According to RPBE, the (0001) TmNb₃MoS₈ surface (P6₃/mmc) has an adsorption energy of O by RPBE of 0.29 eV, an adsorption energy of CO by RPBE of -0.72 eV and an adsorption energy of O less that of CO by RPBE of 1.01 eV.
At the HSE06 level, the XPS I 3d5/2 signal of Cs₂Zr(IO₃)₆ (R-3) shows a binding energy from the valence band top of 618.23 eV.
At the r2SCAN level, VMnFe6 (Pm-3) shows a mean Bader basin volume (V) of 10.6 Å³, a mean Bader basin volume (Mn) of 12.0 Å³ and a mean Bader basin volume (Fe) of 12.5 Å³.
According to r2SCAN+U, TlMnZrF₇ (Cmcm) has a shear modulus of 27.4 GPa, a Young's modulus of 72.7 GPa, a Poisson ratio of 0.33, a density of 5.29 g/cm³, a hydrostatic bulk modulus of 68.2 GPa and a universal anisotropy index of 1.5.
As measured, MgTiO3 (R-3) has a bulk modulus of 161 GPa (single crystal, high-pressure single-crystal X-ray diffraction). According to PET-OMAD-S (machine-learned potential), MgTiO₃ (magnesium titanate) (C2/m) has a bulk modulus of 120 GPa.
At the r2SCAN level, P(C)–Al(C) in C (carbon) (Fd-3m) shows a metastable transition level above valence band (-1/-2) of 3.90 eV.
At the r2SCAN level, Ba₂Au₄Sn₃Sb (P-4m2) shows a reflectance (450 nm) of 49 %, a reflectance (550 nm) of 50 %, a reflectance (633 nm) of 52 % and a reflectance (650 nm) of 53 %.
At the r2SCAN level, La4ZnGaN (Cmcm) shows a mean Bader charge (La) of 1.30 e, a mean Bader charge (Zn) of -1.57 e, a mean Bader charge (Ga) of -1.79 e and a mean Bader charge (N) of -1.82 e.